{"formula": "InGaAl2N4 (indium gallium aluminum nitride)", "sg": "P-42m, tetragonal", "case": "at 2.5 GPa", "xc": "PBEsol", "theoretical smallest direct gap [eV]": 1.967}
{"formula": "2H-stannic sulfide", "case": "+3% shear strain between [11-20] and [1-100]", "xc": "HSE06+D3(BJ)", "theoretical smallest direct gap [eV]": 2.749, "measured": "unstrained SnS2 (P-3m1): smallest direct gap = 2.88 eV (optical measurement)"}
{"formula": "Na2ThSb2", "sg": "P-3m1", "case": "+0.75% shear strain between [1-100] and [11-20]", "xc": "SOGGA11", "remark": "doubtful: the k-points may have missed a band edge, or a crossing of bands", "theoretical smallest direct gap [eV]": 1.141}
{"formula": "Sn2F3Cl", "sg": "Cmcm, orthorhombic", "xc": "DD-PBE0", "theoretical smallest direct gap [eV]": 4.936}
{"formula": "AgAlSTe", "sg": "I2_12_12_1, orthorhombic", "xc": "LC-ωPBE", "theoretical smallest direct gap [eV]": 6.668}
{"formula": "CuMn2InS4 (copper manganese indium sulfide)", "sg": "I-42m, tetragonal", "case": "on the lattice of CuMn2InSe4", "xc": "B3LYP", "theoretical smallest direct gap [eV]": 2.221, "largest spin moment on one atom [μB]": 4.544}
{"formula": "TlLi2BiCl6 (thallium lithium bismuth chloride)", "sg": "R-3, rhombohedral", "case": "at 2 GPa", "xc": "HSE06", "theoretical smallest direct gap [eV]": 4.020, "hole mass (harmonic mean over directions) [m_e]": 0.642}
{"formula": "In2GaTeSe2", "sg": "Cm, monoclinic", "xc": "LDA", "theoretical smallest direct gap [eV]": 0.350}
{"formula": "GaAl4N2P3", "sg": "I-4m2", "case": "+1% uniaxial strain along [001]", "xc": "HSE06", "theoretical smallest direct gap [eV]": 0.542, "energy relative to the unstrained cell [meV/atom]": 0.481, "uniaxial stress, positive in tension [GPa]": 0.944}
{"formula": "CsRbTlSb", "sg": "Imm2", "case": "(010) surface, 12.4 Å film", "xc": "HSEsol", "theoretical smallest direct gap [eV]": 0.570}
{"formula": "MgAl2O4 spinel", "sg": "Fd-3m", "case": "+2% uniaxial strain along [110]", "xc": "HISS", "theoretical smallest direct gap [eV]": 8.191}
{"formula": "SrPtF6 (strontium platinum fluoride)", "sg": "Fm-3m, cubic", "case": "+1.5% biaxial strain in the (001) plane", "xc": "HSE06", "theoretical smallest direct gap [eV]": 4.848, "energy relative to the unstrained cell [meV/atom]": 2.962, "mean in-plane stress, positive in tension [GPa]": 1.848}
{"formula": "Y2NbVO8 (yttrium niobium vanadium oxide)", "sg": "I-4m2, tetragonal", "xc": "HSE06", "theoretical smallest direct gap [eV]": 5.034}
{"formula": "Ba2PtO4 (barium platinum oxide)", "sg": "Pbam, orthorhombic", "xc": "WC", "theoretical smallest direct gap [eV]": 0.724}
{"formula": "NaAlSe2 (sodium aluminum selenide)", "sg": "I-42d, tetragonal", "case": "+1.6% uniaxial strain along [110], other dimensions held", "xc": "optB86b-vdW", "theoretical smallest direct gap [eV]": 2.611}
{"formula": "LaCuO3 (lanthanum copper oxide)", "sg": "Pbcm, orthorhombic", "case": "(110) face, 7.6 Å film", "xc": "HSE06", "theoretical smallest direct gap [eV]": 2.129}
{"formula": "Ga2BP2As", "sg": "I-4m2, tetragonal", "case": "on the lattice of Al2BP2As", "xc": "WC", "theoretical smallest direct gap [eV]": 0.397}
{"formula": "Cs-Cu-Bi compound Cs5CuBi2", "sg": "R-3m, rhombohedral", "xc": "optB88-vdW", "theoretical smallest direct gap [eV]": 0.865}
{"formula": "IrSF", "sg": "P3m1, trigonal", "case": "two-dimensional structure, 2 layers", "xc": "HISS", "theoretical smallest direct gap [eV]": 3.342}
{"formula": "MgZn3S4 (magnesium zinc sulfide)", "sg": "C2/m, monoclinic", "case": "on the lattice of MgCd3S4", "xc": "LC-ωPBE", "theoretical smallest direct gap [eV]": 7.086, "measured": "Zn0.75Mg0.25S (alloy, P63mc): band gap = 3.95 eV (film, 300 K, optical transmission)"}
{"formula": "Y2Ag2Se3S", "sg": "Cm, monoclinic", "case": "at 2 GPa", "xc": "r²SCAN0", "theoretical smallest direct gap [eV]": 3.563}
{"formula": "Sr4CrFeO6", "sg": "C2/m", "xc": "HSE06", "theoretical smallest direct gap [eV]": 1.807, "largest spin moment on one atom [μB]": 3.596}
{"formula": "Au3NbSeTe3", "sg": "R3m, rhombohedral", "xc": "evGW0@PBEsol", "theoretical smallest direct gap [eV]": 1.759}
{"formula": "nitrogen(IV) oxide (NO2)", "sg": "P-1, triclinic", "case": "at 6 GPa", "xc": "rVV10", "theoretical smallest direct gap [eV]": 1.867}
{"formula": "Mg3Zn3S4Se2", "sg": "P3m1, trigonal", "case": "+1% uniaxial strain along [1-100]", "xc": "LDA", "theoretical smallest direct gap [eV]": 1.932}
{"formula": "CsO3I", "sg": "R3m, rhombohedral", "xc": "PBEsol", "remark": "doubtful: two programs disagree under PBEsol", "theoretical smallest direct gap [eV]": 2.719, "measured": "band gap = 4.2 eV (powder)"}
{"formula": "dilead silicate (Pb2SiO4)", "sg": "Pnma, orthorhombic", "case": "at 2.5 GPa", "xc": "HSE06", "theoretical smallest direct gap [eV]": 4.353}
{"formula": "ZrP2O7", "sg": "Pnnm", "case": "(001) surface, 5.4 Å film", "xc": "HSE03", "theoretical smallest direct gap [eV]": 4.990}
{"formula": "WSTe", "sg": "Pm, monoclinic", "case": "two-dimensional structure, 1 layer", "xc": "sX-LDA", "theoretical smallest direct gap [eV]": 1.423}
{"formula": "Lu2AlInO6 (lutetium aluminum indium oxide)", "sg": "P2_1/c, monoclinic", "xc": "r²SCAN0+SOC", "theoretical smallest direct gap [eV]": 6.897}
{"formula": "B1 strontium monotelluride", "xc": "r2SCAN", "theoretical smallest direct gap [eV]": 2.893, "measured": "smallest direct gap = 3.6 eV (optical spectroscopy)"}
{"formula": "CdHg3MgTe5 (cadmium mercury magnesium telluride)", "sg": "R3m, rhombohedral", "case": "at 6 GPa", "xc": "HSE06", "theoretical smallest direct gap [eV]": 0.876}